First-principles data

crystal	symmetry	system	functional	remark	result	expt.
Ba2Zn3As2O2	I4/mmm	-	r2SCAN	-	energy separation ΔE to the next valence band 0.00 eV	-
AgBaB3S6	Cc	-	r2SCAN	-	vibrational frequency with the highest IR intensity 873 cm⁻¹; maximum IR mode intensity 1117 km/mol; summed IR intensity ΣI_IR 4634 km/mol; highest LO frequency of the IR-active modes 952 cm⁻¹	-
SnPb2O4	P42/mbc	-	r2SCAN	-	electronic dielectric constant 4.84; min. optical phonon freq. (Γ point) 35 cm⁻¹; highest optical phonon frequency for q → 0 including the nonanalytic term 615 cm⁻¹; mean infrared-active phonon frequency 123 cm⁻¹	-
Zn2MnN3	Cmc21	(100) slab, 4.7 Å thick	r2SCAN	not the ground state	average distance from each atom to its closest neighbor 1.816 angstrom; separation of the film's two opposite outermost atomic planes 2.910 angstrom; minimum nearest-neighbour distance 1.734 angstrom	-
PrLuSe3	Cmcm	-	r2SCAN+D4	4f levels left out	calculated minimum direct energy gap 1.19 eV	-
C15H18N2O	P1	-	r2SCAN+rVV10	-	convex hull distance ΔE_hull 172 meV per atom; crystal binding energy relative to isolated atoms 4.81 eV per atom; volumetric mass density 1.29 g/cm³	-
MgO	Fm-3m	Li on Mg's site next to N on O's site	PBE0	-	association energy (positive if bound) for Li_Mg^0 + N_O^3+ → (Li_Mg-N_O)^3+ 3.59 eV; association energy (positive if bound) for Li_Mg^1- + N_O^1+ → (Li_Mg-N_O)^0 0.80 eV; association energy (positive if bound) for Li_Mg^1- + N_O^0 → (Li_Mg-N_O)^1- 0.16 eV; association energy (positive if bound) for Li_Mg^1- + N_O^1- → (Li_Mg-N_O)^2- -0.78 eV	-
Zn4ZrLa3	P4/mmm	-	r2SCAN	metallic, and in good metals electrons carry most of the heat	Pugh's ductility index (B/G) 2.63; vl 3.60 km/s; transverse sound velocity 1.81 km/s; mean sound speed 2.03 km/s; Debye temperature θD 209 K; minimum lattice thermal conductivity κ_min 0.48 W/(m·K)	-
InHf	C2/c	NSP calculation	r2SCAN	-	average volume per atom 22.3 Å³ per atom	-
Sn2GaTi6	P-62m	-	r2SCAN	-	average volume per atom 18.2 Å³ per atom	-
NpCuLi2S4	P2/m	-	HSE06	-	calculated minimum direct energy gap 0.34 eV	-
GaMg3Ba4	P4/mmm	-	r2SCAN	-	width of the energy range where the principal components of Re ε differ in sign 0.00 eV; mean ε2 over 800–2500 nm (interband only, no Drude term) 27	-
Ir5RhTi2	Amm2	-	r2SCAN	-	L* 82; CIELAB a* 0.00; b* -4; chroma C* 4	-
CdIr4Hf2Mg	I41/amd	-	PBEsol	-	K0 211 GPa	-
SrCuScSeS2	Cmcm	-	r2SCAN	-	average Sr Bader charge 1.54 e; average Cu Bader charge 0.36 e; average Sc Bader charge 1.84 e; average Se Bader charge -1.17 e; average S Bader charge -1.28 e	-
BiSr2Br2	I4/mmm	-	SevenNet-0 (machine-learned potential)	without LO-TO splitting	highest Γ-point phonon frequency 156 cm⁻¹	-
Sc2C	P-3m1	-	PBEsol	-	volumetric mass density 3.21 g/cm³; energy relative to competing phases 35 meV per atom; DOS at the Fermi level 0.98 per eV per atom	-
ZrS	P4/nmm	-	LAK	-	electronic density of states near the Fermi level (within about 0.2 eV) 0.643 states/eV per atom; average vF 4.694 10⁵ m/s	-
Nb7GaO12	R3	-	r2SCAN	-	volumetric mass density 5.68 g/cm³; energy relative to competing phases 35 meV per atom; crystal binding energy relative to isolated atoms 6.62 eV per atom	-
GaNa2BO4	P-1	-	r2SCAN	-	formation enthalpy -2.18 eV per atom	-
TmNiO3	Pnma	-	r2SCAN+U	-	average volume per atom 10.3 Å³ per atom	TmNiO3 (P21/c): volume 10.44 Å³/atom (diffraction)
Al2Fe6NbSc3	Cm	double counting: fixed, bands: pbesol, kelvin: 600	PBEsol+DMFT at 600 K with a fixed double counting	-	magnetic-ion character at the poorer band edge in DMFT, set to 0 if gapless or if a wide band determines the gap 0.00 %	-
Au(001) on Pt2Si(101) (ThH2 structure)	-	-	r2SCAN+rVV10	-	interfacial cleavage energy 2.35 J/m2; adhesion work (no more than twice the surface energy of the metal) 2.35 J/m2; separation between the metal and substrate slabs 1.99 angstrom	-
PbTaY	P4/nmm	-	BEEF-vdW	-	average volume per atom 24.8 Å³ per atom	-